Simulation summary

Calculations on CaZn2As2 in P-3m1 with DFT-PBEsol yield an entropy at 298.15 K of 177.75 J/(mol K).
With PET-OMAD-S (machine-learned potential), we obtain for InAl₂As₃ in No. 156 an entropy at 298.15 K of 193.80 J/(mol K).
With PET-OMAD-S (machine-learned potential), we obtain for D022-TiGa₃ an entropy at 298.15 K of 132.20 J/(mol K).
As measured, Ru (hcp, P63/mmc) at ambient pressure has a standard entropy of 28.9 J/(mol K) (298 K). Calculations on hcp Ru (under 3 GPa) with PET-OMAD-S (machine-learned potential) yield an entropy at 298.15 K of 26.42 J/(mol K).
Experiment gives SiC (phase not stated) a standard entropy of 16.61 J/(mol K) (298.15 K). With PET-OMAD-S (machine-learned potential), we obtain for SiC in No. 187 an entropy at 298.15 K of 19.972 J/(mol K).
As measured, BN (phase not stated) at ambient pressure has a standard entropy of 14.8 J/(mol K) (298 K). Calculations on wurtzite BN (under 8 GPa) with PET-OMAD-S (machine-learned potential) yield an entropy at 298.15 K of 7.058 J/(mol K).
Calculations on CaCd₂Sb₂ in No. 164 with DFT-PBEsol yield an entropy at 298.15 K of 225.80 J/(mol K).
With PET-OMAD-S (machine-learned potential), we obtain for CaSr₂Bi₂ in No. 164 an entropy at 298.15 K of 242.85 J/(mol K).
Calculations on MgCdSe2 in R-3m with PET-OMAD-S (machine-learned potential) yield an entropy at 298.15 K of 160.32 J/(mol K).
When KHF2 (I4/mcm) is measured, the standard entropy is 104.3 J/(mol K) (298.15 K, evaluated compilation). Calculations on alpha-KHF2 in I4/mcm with DFT-PBEsol yield an entropy at 298.15 K of 102.56 J/(mol K).
When Ge (cubic, Fd-3m) at ambient pressure is measured, the standard entropy is 31.1 J/(mol K) (298 K). Calculations on hexagonal-diamond Ge in P63/mmc (at 1.5 GPa) with PET-OMAD-S (machine-learned potential) yield an entropy at 298.15 K of 32.68 J/(mol K).
With DFT-PBEsol, we obtain for CuAu-ordered Ga₂AsP in No. 115 an entropy at 298.15 K of 118.88 J/(mol K).
Experimentally, Mg3Bi2 (P-3m1) has a standard entropy of 191.9 J/(mol K) (298 K). With PET-OMAD-S (machine-learned potential), we obtain for alpha-Mg3Bi2 in P-3m1 an entropy at 298.15 K of 209.80 J/(mol K).
With PET-OMAD-S (machine-learned potential), we obtain for MgBeSe₂ in No. 156 an entropy at 298.15 K of 113.44 J/(mol K).
As measured, PtS (P42/mmc) at ambient pressure has a standard entropy of 55.1 J/(mol K) (298 K). With PET-OMAD-S (machine-learned potential), we obtain for PtS in P42/mmc (at 2.5 GPa) an entropy at 298.15 K of 58.66 J/(mol K).
As measured, Re (P63/mmc) has a standard entropy of 36.9 J/(mol K) (298.15 K, evaluated compilation). Calculations on hexagonal close-packed Re with PET-OMAD-S (machine-learned potential) yield an entropy at 298.15 K of 37.79 J/(mol K).
In experiments on CaCrO4 (I41/amd), the standard entropy is 134 J/(mol K) (tetragonal). Calculations on zircon-type CaCrO₄ with PET-OMAD-S (machine-learned potential) yield an entropy at 298.15 K of 122.16 J/(mol K).
Calculations on hcp Tc in P63/mmc with DFT-PBEsol yield an entropy at 298.15 K of 32.53 J/(mol K).
With DFT-PBEsol, we obtain for zircon-type ScPO₄ in No. 141 an entropy at 298.15 K of 83.76 J/(mol K).
With PET-OMAD-S (machine-learned potential), we obtain for WMoSi₄ in No. 123 an entropy at 298.15 K of 127.44 J/(mol K).
Calculations on SrCd₂As₂ in No. 164 with DFT-PBEsol yield an entropy at 298.15 K of 208.00 J/(mol K).
With DFT-PBEsol, we obtain for CdZnSe₂ in No. 156 an entropy at 298.15 K of 161.00 J/(mol K).
Calculations on Zn₂SeTe in No. 160 with PET-OMAD-S (machine-learned potential) yield an entropy at 298.15 K of 155.04 J/(mol K).
With DFT-PBEsol, we obtain for PtCd in No. 123 an entropy at 298.15 K of 83.48 J/(mol K).